Within Boltzmann equation in PET-OMat, on a structure that the potential relaxed and DFT didn't, Mg30ZnNiO32 (P4/mmm) (temperature: 300) (remark: without scattering by spins) is found to have a MLIP-based phonon thermal conductivity in the b direction at room temperature from Boltzmann transport theory of 23.84 W/mK and a lattice thermal conductivity along [001] at room temperature obtained by solving the BTE with MLIP force constants of 23.90 W/mK.
Ca3Zn6Ga5 (Pmmn) was studied in DFT (r2SCAN), where its per-atom electron population of the occupied Zn(3d) states equals 10, its DOS-weighted average of E − E_F over occupied Zn 3d states equals -7.61 eV, its per-atom electron population of the occupied Ga(4s) states equals 1.5, its DOS-weighted average of E − E_F over occupied Ga 4s states equals -6.36 eV, its per-atom electron population of the occupied Ga(4p) states equals 3.2 and its DOS-weighted average of E − E_F over occupied Ga 4p states equals -2.63 eV.
Within DFT (r2SCAN), TaIrPd2 (Amm2) is found to have a formation energy of -0.52 eV atom⁻¹.
Within DFT (r2SCAN), La2Sb (I4/mmm) (+3.6% biaxial strain in the (001) plane) is found to have a lattice parameter a of 4.822 Å, a c lattice constant of 17.86 Å, a crystal density of 6.389 g/cc, a mean distance to the closest neighbouring atom of 3.340 Å, a d_min(Sb–first shell) of 3.306 Å and a distance from Sb to its farthest first-shell neighbor of 3.482 Å. Experimentally, unstrained La2Sb (I4/mmm) has a = 4.629, c = 18.098 Å (diffraction) and a density of 6.87 g/cm³ (298 K, X-ray density).